Simulation summary

| crystal | symmetry | system | functional | remark | result | lab value |
|---|---|---|---|---|---|---|
| BaMg₄Ag₄ | I4/m | - | r2SCAN | - | modulus of the magnesium nuclear quadrupole coupling e²Qq/h 5.23 MHz; highest nuclear quadrupole resonance frequency of magnesium 1.56 MHz; EFG tensor eigenvalue Vzz for Ag 8.52 ×10²¹ V/m²; η of the EFG at Ag 0.31 | - |
| CaCd₂P₂ | P3̄m1 | - | r2SCAN | - | electron polaron coupling constant α 0.394; electron polaron binding energy 14 meV; conduction-band polaron mass 0.16 m_e; hole–LO-phonon Fröhlich coupling αh 0.615; E_bind of the hole polaron 22 meV; polaron mass for holes 0.43 m_e | - |
| CsEu₂F₇ | Fd3̄m | - | the free ion's multiplets | - | free-ion μ_eff of the f ion at room temperature 3.1 μB | - |
| ordered W₁.₅Mo₀.₅Rh | Fmm2 | - | HSE06 | - | formation energy 0.15 eV atom⁻¹ | - |
| ordered Zr₀.₂₅Ti₀.₇₅Fe | P4/mmm | - | r2SCAN | - | volume per atom 14.4 Å³ per atom | - |
| GaSbAl₄N₂P₄ | Cm | - | HSE06 | - | computed minimum direct band gap 1.642 eV | - |
| β-Al0.75Ga1.25O3/β-AlGaO3 on β-Ga2O3(010) | - | - | a dielectric-dependent hybrid+SOC | this method failed a lab check: barrier for holes | barrier height for holes going from β-Al₀.₇₅Ga₁.₂₅O₃ to β-AlGaO₃ 0.0168 eV | - |
| Co₃OF₅ | Pmn2₁ | - | r2SCAN+U | - | TN 91 K; mean-field ordering temperature 287 K; Weiss temperature θW -300 K; magnon band width 43 meV; max. magnon speed 8.5 km/s; magnon velocity (minimum) 4.2 km/s | - |
| tetradymite-type Hf₂PTe₂ | - | - | r2SCAN+rVV10 | - | CIE L* 66; CIELAB red-green coordinate a* -2; CIELAB b* -6; chroma in the CIE L*a*b* colour space 6 | - |
| Ti2RhPd | I4/mmm | - | r2SCAN | - | partial DOS of Ti 3d states at EF per eV and Ti atom 1.25; partial DOS of Rh 4d states at EF per eV and Rh atom 0.29; partial DOS of Pd 4d states at EF per eV and Pd atom 0.23 | - |
| CuZn8 | I4/mmm | Mg substituting for Zn (next to 2 Cu and 10 Zn), 1 in 24 | PBEsol | - | electronic density of states near the Fermi level (within about 0.4 eV) 0.310 states/eV per atom | - |
| BaLaFeO₄ | I4mm | (100) facet, 9.4 Å thick layer | PBEsol+DMFT | - | maximum PM-phase persistent d-shell moment 4.686 μB; maximum equal-time d-shell moment 4.715 μB | - |
| ScMn₃Rh₃P₄ | P6̄m2 | - | r2SCAN | - | net spin moment 0.00 μB per atom | - |
| ordered Sb₂Se₁.₅S₁.₅ | P2₁/m | (103) facet, Se termination above S (out of SbS₂), SbSe, 2 Sb, SbS (out of SbS₂) and Se, from the bulk band edges | HSE06 | - | VBM depth below vacuum 5.76 eV | - |
| Li₂NiO₂F | C2/m | temperature: 300, grain: 50 | r2SCAN+U | - | r2SCAN+U BTE 4ph share of heat-carrying phonon scattering at room temperature 19.0 %; mean free path at which the normalized cumulative κph reaches 0.5 at room temperature in r²SCAN+U BTE calculations 10.2 nm; ratio of polycrystalline (50 nm grains) to single-crystal lattice thermal conductivity at room temperature in r2SCAN+U 74.1 % | - |
| Na₂GeN₂ | I4/mmm | - | LDA | - | lowest q = 0 optical phonon frequency ν_opt (minus sign if imaginary) 98.48 cm⁻¹ | - |
| Be₃WN₄ | Pmn2₁ | - | r2SCAN | - | SOC-corrected cohesive energy 5.74 eV atom⁻¹ | - |
| Hf₄BN₂ | Cmcm | - | r2SCAN | - | resistivity ρ at 300 K 47.3 micro-ohm cm | - |
| ordered TiNiCuIn₀.₅Ga₀.₅ | P4̄m2 | - | r2SCAN | - | CIE L* 72; CIELAB red-green coordinate a* -2; CIELAB b* 0.00; chroma in the CIE L*a*b* colour space 2 | - |
| Pb₃Sn₃SeS₅ | Cm | +0.75% biaxial strain parallel to (100) | MACE-MPA-0 (machine-learned potential) | - | volume per atom 28.1 Å³ per atom | - |
| C₈H₉BrN₂O₃ | P1̄ | - | SevenNet-0+D3(BJ) (machine-learned potential) | doubtful: it relaxed to a cell whose proportions differ from the given one's by over 8% | volume per atom 10.6 Å³ per atom | volume = 10.96 Å³/atom (298 K, diffraction) |
| cubic Y₂O₃ (110)/rhombohedral NaInS₂ (101̄1) | - | - | r2SCAN+rVV10 with HSE06 band edges | - | barrier height for holes going from Y₂O₃ to NaInS₂ -0.432 eV; barrier height for electrons going from NaInS₂ to Y₂O₃ 2.44 eV | - |
| EuAl2Si2O8 | P-3c1 | - | r2SCAN | - | energy above the convex hull 0.0 meV atom⁻¹; cohesive energy 6.42 eV atom⁻¹; ρ 3.64 g cm⁻³ | - |
| BaAl2GeO6 | C2/c | - | r2SCAN | - | B/G ratio 1.67; compressional wave velocity 4.63 km/s; transverse acoustic velocity 2.67 km/s; Debye-averaged speed of sound 2.97 km/s; Debye temperature θD 366 K; κ_min 0.95 W/m-K | - |
| OsBeSi | I4mm | - | HSE06 | - | computed smallest direct gap 2.37 eV | - |
| Sr₂AlPN₄ | I4̄ | - | an estimate of Ce³⁺'s light (r2SCAN+U ΔSCF and a learned potential's force constants, scaled to measurement) | - | estimated Eem (Ce³⁺, 5d→4f) 2.43 eV | - |
| NaBBr₃ | P2₁/c | - | HSE06 | - | computed smallest direct gap 5.79 eV; computed band gap with SOC 5.56 eV | - |
| Ag₂ZnAlF₇ weberite | - | - | HSE06 | - | computed band-gap energy 3.87 eV | - |
| C₁₆H₂₆FeSe₂Si₂ | P1̄ | - | r2SCAN+rVV10 | - | mh at 3° to [100] 48 m_e | - |
| PbHfSiO₅ | C2/c | +1.5% biaxial strain parallel to (100) | MACE-MPA-0 (machine-learned potential) | - | strain energy 5.475 meV atom⁻¹; mean in-plane stress σ∥ (positive = tensile) 4.013 GPa | - |
| Cu₂AlSe₂S | Cc | - | r2SCAN | - | mean on-site force constant Φii of Cu 84 N/m; mean on-site force constant Φii of Al 167 N/m; mean on-site force constant Φii of Se 147 N/m; mean on-site force constant Φii of S 154 N/m | - |
| Al₃AsSe₃ | Cm | - | r2SCAN+rVV10 | - | modulus of elasticity in shear 28.4 GPa; elastic modulus 70.9 GPa; negative ratio of transverse to axial strain 0.25; ρ 3.86 g cm⁻³; B 46.7 GPa; universal elastic anisotropy (AU) 0.95 | - |